monoclinic Pd4Mg2La3 (C2/m, no. 12); DFT-r2SCAN; Mg-site Vzz 2.50 ×10²¹ V/m²; asymmetry parameter of the electric field gradient at Mg 0.09; Mg quadrupolar coupling magnitude 12.0 MHz; highest Mg NQR frequency 3.61 MHz
cubic ZnSe (110) on a tetragonal CuAlSe2 (110) substrate; r²SCAN+rVV10 with dielectric-dependent hybrid r²SCAN band edges; valence band discontinuity ΔEv (positive if higher in ZnSe) -0.69 eV
monoclinic C13H11Cl2N2Sb (P2_1/m, no. 11); r²SCAN+rVV10; convex hull distance ΔE_hull 206 meV per atom; cohesive energy Ec 4.98 eV per atom; crystal density 1.99 g/cm³; energy of formation including the spin-orbit interaction -0.118 eV per atom
tetragonal CuK3O2 (P4_2/mnm, no. 136); r²SCAN+U; net magnetic moment μ 0.0 Bohr magnetons per atom
trigonal Tl2RbCsTe2 (P-3m1, no. 164); DFT-HSE06; calculated E_gap 1.8 eV
monoclinic TbLiP4O12 (C2/c, no. 15); DFT-r2SCAN (remark: 4f levels left out); calculated E_gap 6.9 eV
B1 CeS; DFT-r2SCAN; spectral reflectance R(λ) at 450 nm 43 %; spectral reflectance R(λ) at 550 nm 51 %; spectral reflectance R(λ) at 633 nm 46 %; spectral reflectance R(λ) at 650 nm 43 %
monoclinic RhCdSr2O6 (P2_1/c, no. 14); DFT-r2SCAN; Rh-site Vzz -0.40 ×10²¹ V/m²; asymmetry parameter of the electric field gradient at Rh 0.39
rhombohedral ZnAuAgSr (R3m, no. 160); DFT-r2SCAN; VLT (10 nm film) 49 %; hyperbolic bandwidth 0.00 eV; avg. Im ε_inter for λ from 800 to 2500 nm 34
orthorhombic Ga3Cu4MgCa2 (C222, no. 21), Li_Cu defect (site 2 of 3), site fraction 1/12; DFT-r2SCAN; density of states within about 0.4 eV of the Fermi energy 0.448 states/eV per atom
orthorhombic SnAuLa2 (Amm2, no. 38); DFT-r2SCAN; net magnetic moment μ 0.0 Bohr magnetons per atom
orthorhombic NaBH4; DFT-r2SCAN; C44 13.6 GPa; C55 13.5 GPa; C66 12.6 GPa
monoclinic Eu2CaSbO6 (P2_1/c, no. 14); DFT-r2SCAN; number of electrons in occupied 5d states per Eu atom 1.0; europium 5d band centre (filled states only, Fermi level at zero) -4.27 eV; number of electrons in occupied 4f states per Eu atom 6.4; europium 4f band centre (filled states only, Fermi level at zero) -0.70 eV; number of electrons in occupied 5s states per Sb atom 0.6; antimony 5s band centre (filled states only, Fermi level at zero) -9.32 eV
tetragonal Au2SrSi2 (I4/mmm, no. 139); r²SCAN+SOC; density of states within about 0.2 eV of the Fermi energy 0.298 states/eV per atom
FrScPo2 (P63/mmc); r²SCAN+rVV10; Fr-site Vzz -30.3 ×10²¹ V/m²; asymmetry parameter of the electric field gradient at Fr 0.00; Sc-site Vzz -0.061 ×10²¹ V/m²; asymmetry parameter of the electric field gradient at Sc 0.00; Sc quadrupolar coupling magnitude 0.324 MHz; highest Sc NQR frequency 0.069 MHz
monoclinic Sn5PbSe6 (C2/m, no. 12), under +3.6% shear between [001] and [010]; DFT-r2SCAN; nearest-neighbor distance averaged over all atoms 2.970 Å; shortest Pb–X distance (X in the first shell) 3.037 Å; longest Pb–X distance (X = first-shell neighbor) 3.100 Å
triclinic TiLi2NaBr6 (P1, no. 1); r²SCAN+U+rVV10; net magnetic moment μ 0.1 Bohr magnetons per atom
B20 RhGe (P2_13, no. 198); DFT-r2SCAN; ΔHf -0.5 eV per atom [experiment: RhGe (Pnma): formation enthalpy = -110 kJ/mol, or -0.59 eV per atom (by direct synthesis calorimetry)]
SrMgCu2 (P63/mmc); DFT-r2SCAN; bulk elastic modulus 42 GPa
rhombohedral AlGaO3 (R-3, no. 148); DFT-HSE06; calculated E_gap 6.0 eV [experiment: AlGaO3 (alloy, R-3c): band gap = 6.45 eV (film, XPS energy-loss onset)]
orthorhombic Bi2Sr2O7 (Imma, no. 74), free carriers (electrons); r²SCAN + SOC (remark: The undoped crystal's own electrons and holes change the coefficient by 10 μV/K or more up to 10¹⁸ per cm³ at 900 K, and the second set's often at heavier doping and lower temperature too. Those values hang on the gap, and on giving electrons and holes the same relaxation time. r2SCAN usually makes a gap too narrow. HSE06 gives these bands a gap of 1.71 eV); maximum PF/τ at 300 K 2.2 ×10¹⁰ W/(m K² s); maximum PF/τ at 600 K 6.2 ×10¹⁰ W/(m K² s); maximum PF/τ at 900 K 11 ×10¹⁰ W/(m K² s)
MoVTe4 (P-6m2); r²SCAN+rVV10; lowest zone-centre optic mode frequency (negative when imaginary) 22.69 cm-1
rhombohedral As8Te9 (R-3m, no. 166); r²SCAN + SOC (remark: The undoped crystal's own electrons and holes change the coefficient by 10 μV/K or more up to 10¹⁹ per cm³ at 300 K, up to 10²⁰ at 600 K and up to 10²⁰ at 900 K, and the second set's often at heavier doping and lower temperature too. Those values, of which some even have their sign reversed, hang on the overlap, and on giving electrons and holes the same relaxation time. r2SCAN can close a real gap. HSE06 gives these bands no gap); intrinsic a-axis conductivity per unit relaxation time (σa/τ) at T = 300 K 4.0 ×10¹⁸ per Ω m s; intrinsic a-axis conductivity per unit relaxation time (σa/τ) at T = 600 K 9.0 ×10¹⁸ per Ω m s; intrinsic a-axis conductivity per unit relaxation time (σa/τ) at T = 900 K 14 ×10¹⁸ per Ω m s; intrinsic σ/τ along c at 600 K 2.3 ×10¹⁸ per Ω m s
rhombohedral Nb4MgN3 (R-3m, no. 166); DFT-r2SCAN; ΔHf -1.0 eV per atom